Simulation summary

PET-OMat-S (machine-learned potential) predicts that B1 AlN (+0.5% biaxial strain in the (001) plane) has an E_strained − E_unstrained of 0.544 meV/atom and an average in-plane stress (tensile positive) of 2.011 GPa.
r²SCAN gives Co2RhZr3 in #123 a formation energy of -0.48 eV atom⁻¹.
HSE gives a vacancy of P next to interstitial H in zinc-blende GaP in F-43m (remark: v_P–H_i can rearrange into a lower defect; shallow levels aren't counted) a most positive stable charge state of 2 e.
LDA gives Ni3PtSc2 in #166 (remark: doubtful: it includes the strain energy of another functional's geometry) a formation energy of -0.72 eV atom⁻¹.
r²SCAN predicts that BaPtAuSn2 in P4/nmm has an atomic volume of 25.1 Å^3/atom.
GGA-PBEsol gives Br2GeI2Rb2 in #139 (-2% biaxial strain in the (001) plane) an orientationally averaged effective hole mass (harmonic average) of 0.107 m_e, an E_strained − E_unstrained of 4.946 meV/atom and an average in-plane stress (tensile positive) of -1.069 GPa.
r²SCAN gives TaO(AsO4) in P4/n an elastic stiffness C11 of 205 GPa, an elastic stiffness C12 of -32.8 GPa, an elastic stiffness C13 of 42.7 GPa, an elastic stiffness C33 of 173 GPa, an elastic stiffness C44 of 56.8 GPa and an elastic stiffness C66 of 56.0 GPa.
r²SCAN+U gives AlMnO6Te in #15 an effective density of states in the valence band at 300 K of 6.5e+19 cm⁻³, a splitting between the top valence band and the next same-spin band of 0.17 eV and a magnitude of the VBM offset between spin channels of 0.34 eV.
r²SCAN gives GeMgMn in #129 an atomic volume of 17.5 Å^3/atom. In the lab, GeMgMn (P4/nmm) shows a volume of 17.21 Å³/atom (diffraction).
r²SCAN with HSE06 band edges gives a zirconium substitutional on lanthanum in pyrochlore Hf2La2O7 in #227 (in the growth that favours it most) a formation energy (charge +1, Fermi level at VBM) of -3.43 eV, a formation energy (charge 0, Fermi level at VBM) of 1.43 eV, a formation energy (charge -2, Fermi level at VBM) of 11.49 eV and a formation energy (charge -3, Fermi level at VBM) of 16.85 eV.
PBEsol+DMFT predicts that Mg3Mn3Se4Te2 in #156 (+3% biaxial strain in the (0001) plane) (remark: not the ground state) has a largest local d moment surviving at long times in the paramagnet of 4.849 μB and a largest instantaneous d-shell moment m_inst of 4.864 μB.
r²SCAN predicts that Rh7Sn3 in #12 has a 4d-projected local density of states at the Fermi level per eV per rhodium atom of 0.70, a 5s-projected local density of states at the Fermi level per eV per tin atom of 0.054 and a 5p-projected local density of states at the Fermi level per eV per tin atom of 0.10.
r²SCAN gives PtSi in #194 a 5d-projected local density of states at the Fermi level per eV per platinum atom of 0.20 and a 3p-projected local density of states at the Fermi level per eV per silicon atom of 0.31.
r²SCAN gives Pd7V3 in #12 a plasma energy ħω_p of 2.47 eV, an RMS Fermi velocity of 2.09 ×10⁵ m/s, a λ × ρ0 of 18.5 ×10⁻¹⁶ Ω m², a minimum plasma frequency of 1.87 eV, a maximum plasma frequency of 3.14 eV and a figure of merit ρλ along the optimal transport axis of 12.1 ×10⁻¹⁶ Ω m².
r²SCAN+U gives CaF6MgV in #163 a Vzz at the F nucleus of -4.43 ×10²¹ V/m² and an asymmetry parameter of the electric field gradient at F of 0.45.
r²SCAN+rVV10 shifted to the HSE06 gap predicts that Ca5Sb2P in Pnma has a calculated absorption threshold measured from the band-gap energy of 0.21 eV, a direct absorption onset at α = 10 μm⁻¹ of 1.44 eV, an optical absorption coefficient for vertical transitions at a wavelength of 589 nm of 9.1 per μm and a photovoltaic efficiency limit of a 0.5 μm film from direct optical transitions of 19.4 %.
r²SCAN with spin–orbit coupling predicts that Cl5CsLiY in #15 has a spin splitting ΔEVB of 0.00 meV, a k-linear spin-splitting coefficient of the valence band of 0.00 eV Å, a magnitude of the conduction-band spin splitting of 0.00 meV and a CB spin-splitting coefficient α of 0.00 eV Å.
r²SCAN+rVV10 with HSE06 band edges gives a film of Mg3NF3(100) [Pm-3m] on SrTiN2(001) [P4/nmm] a valence-band edge of Mg3NF3 above that of SrTiN2 of -1.35 eV and a conduction-band edge of Mg3NF3 above that of SrTiN2 of 2.21 eV.
GGA-PBEsol gives PbTe in #186 (on the lattice of HgTe) a lowest Γ-point phonon frequency excluding acoustic modes (imaginary reported as negative) of -44.39 cm-1.
WC predicts that an ultrathin sheet of Se2SnZn has a calculated energy band gap of 1.36 eV.
HSE predicts that CaK3Mn4O16SrY3 in #11 has a calculated energy band gap of 2.25 eV.
HSE predicts that a fluorine substitutional on oxygen complexed with a zirconium substitutional on yttrium in cubic O3Y2 in #206 has a double donor level (2+/+) above Ev of 4.53 eV, a double donor level (2+/+) below Ec of 1.13 eV, a donor level (+/0) above Ev of 4.72 eV, a donor level (+/0) below Ec of 0.94 eV, an acceptor level (0/−) above Ev of 5.27 eV and an acceptor level (0/−) below Ec of 0.39 eV.
r²SCAN gives Hf2RuAl3 in P63/mmc a total spin magnetization with SOC of 0.46 μB per formula unit.
r²SCAN+rVV10 gives ClF8Nb in #54 a Vzz at the Nb nucleus of -6.80 ×10²¹ V/m², an asymmetry parameter of the electric field gradient at Nb of 0.07, a Nb quadrupolar coupling magnitude of 52.6 MHz, a highest-frequency Nb NQR line of 8.77 MHz, a Vzz at the Cl nucleus of -78.5 ×10²¹ V/m² and an asymmetry parameter of the electric field gradient at Cl of 0.19.
r²SCAN+rVV10 with HSE06 band edges predicts that a nitrogen substitutional on oxygen in O3Sn2 in #148 (in the growth that favours it most) has an energy of defect formation with the Fermi level at the gap centre of 1.43 eV.
derived from AMSET without the carriers' screening of phonons (r²SCAN's bands fitted to HSE06's, with spin-orbit coupling), and from the phonons' Boltzmann equation (r²SCAN+rVV10) gives Cu2MgSnTe4 in #121 a peak p-type ZT at 600 K with the lattice thermal conductivity scaled from 300 K of 0.516.
r²SCAN predicts that Hg7CdH12 in P-1 has a shortest H–H bond length of 0.75 Å, a nearest-neighbour bond length d(Hg–H) of 2.87 Å and a nearest-neighbour bond length d(Hg–Cd) of 3.06 Å.
r²SCAN gives gamma-CuMoO4 in P-1 (at 600 K) a median mean free path (MFP) of heat-conducting phonons of 12 nm, a median heat-carrier speed of 2.7 km/s and a median lifetime of heat-carrying phonons of 3.6 ps.
r²SCAN+rVV10 predicts that a MoTe2(0001) [P63/mmc]/TaVO5(010) [Pnma] stack has a work of separation of 0.26 J/m^2, a shortest nearest-neighbour distance across the interface of 3.07 Å and an interfacial dipole energy of -1.35 eV.
r²SCAN+rVV10 gives AsLa2Pt in #63 a volume-normalized absorption cross section of a small nanosphere in water (400–700 nm) of 13 μm²/μm³ and a volume-normalized absorption cross section of a small nanosphere in water (700–1350 nm) of 6.9 μm²/μm³.
r²SCAN0 predicts that 6H-B Ba3NiO9Sb2 has a spin magnetic moment of Ni of 1.74 μB.
r²SCAN gives Cl4H2KTl in #97 a mean Bader effective charge QB of K of 0.88 e, a mean Bader effective charge QB of Tl of 0.76 e, a mean Bader effective charge QB of H of 0.42 e and a mean Bader effective charge QB of Cl of -0.62 e.